DFT results

[HSE06] O9Re2Sm3 (P-1, triclinic) (remark: 4f levels left out): calculated least direct gap = 1.27 eV, calculated band gap with spin-orbit coupling = 1.07 eV, calculated least direct gap with spin-orbit coupling = 1.26 eV
[HSE06] CrVO3 (P1): calculated least direct gap = 2.52 eV
[HSE06] Ba4Sb6O19 (I23): calculated least direct gap = 2.78 eV, calculated band gap with spin-orbit coupling = 2.76 eV, calculated least direct gap with spin-orbit coupling = 2.76 eV
[HSE06] Br6MnRb2 (Fm-3m, cubic): calculated least direct gap = 1.14 eV
[HSE06] Cs3CuBr5 (Ibam): calculated least direct gap = 1.70 eV
[HSE06] AgBrHI (R3m, rhombohedral): calculated least direct gap = 3.02 eV, calculated band gap with spin-orbit coupling = 2.75 eV, calculated least direct gap with spin-orbit coupling = 2.75 eV
[r2SCAN] Al2As5Ba2Fe2Li4P (Pmm2, orthorhombic): calculated least direct gap = 0.35 eV
[HSE06] As2CaO8Sn (C2/c, monoclinic): calculated least direct gap = 4.41 eV, calculated band gap with spin-orbit coupling = 4.31 eV
[GW (G0W0 from r2SCAN)] MgHgTe2 (I-42d): calculated least direct gap = 1.92 eV, quasiparticle weight at valence top = 0.77, quasiparticle weight at conduction bottom = 0.79, calculated band gap with spin-orbit coupling = 1.68 eV, calculated least direct gap with spin-orbit coupling = 1.68 eV
[r2SCAN+U] Ni2O6TeZn (Pnnm, orthorhombic): calculated least direct gap = 2.16 eV, calculated band gap with spin-orbit coupling = 2.14 eV
[HSE06] AlKSn5 (P1, triclinic): calculated least direct gap = 1.17 eV
[r2SCAN+rVV10] HfS3Sn (Pnma, orthorhombic): calculated least direct gap = 1.26 eV, calculated band gap with spin-orbit coupling = 1.26 eV
[HSE06] Br4CaGa2 (C2/m, monoclinic): calculated least direct gap = 2.87 eV, calculated band gap with spin-orbit coupling = 2.85 eV
[HSE06] AgC2N5 (P21/c, monoclinic): calculated least direct gap = 4.41 eV, calculated band gap with spin-orbit coupling = 4.36 eV
[GW (G0W0 from r2SCAN)] P2S3Se3Sn (R3, rhombohedral): calculated least direct gap = 1.90 eV, quasiparticle weight at valence top = 0.74, quasiparticle weight at conduction bottom = 0.77, calculated band gap with spin-orbit coupling = 1.72 eV, calculated least direct gap with spin-orbit coupling = 1.81 eV
[HSE06] CaF6Rb4 (R-3c, rhombohedral): calculated least direct gap = 7.97 eV, calculated band gap with spin-orbit coupling = 7.95 eV
[r2SCAN] FSe2Tl2V (P21/m, monoclinic): calculated least direct gap = 0.49 eV, calculated band gap with spin-orbit coupling = 0.36 eV
[HSE06] CdH5K3 (I4/mcm, tetragonal): calculated least direct gap = 4.61 eV, calculated band gap with spin-orbit coupling = 4.57 eV
[HSE06] BiO3Y (R3c, rhombohedral): calculated least direct gap = 4.70 eV, density = 7.03 g/cm³, energy above competing phases = 64 meV/atom; vs expt.: BiO3Y (defective fluorite-type cubic, Fm-3m): smallest direct gap 3.6 eV (film, spectroscopic ellipsometry and optical transmission)
[HSE06] O13P3W2 (P-1, triclinic): calculated least direct gap = 0.95 eV
[HSE06] C5H4OS3 (P21/c, monoclinic): calculated least direct gap = 3.64 eV, calculated band gap with spin-orbit coupling = 3.57 eV
[HSE06] O13Sb6 (P21/m, monoclinic): calculated least direct gap = 2.93 eV, calculated band gap with spin-orbit coupling = 2.86 eV, calculated least direct gap with spin-orbit coupling = 2.94 eV
[r2SCAN+rVV10] I3Y2 (C2/m, monoclinic): calculated least direct gap = 0.81 eV, calculated band gap with spin-orbit coupling = 0.63 eV
[revTPSS] AgBiP2S6 (P-1, triclinic) (remark: it relaxed far from the starting structure): calculated least direct gap = 1.42 eV; vs expt.: band gap 1.7 eV (powder, 295 K, diffuse reflectance)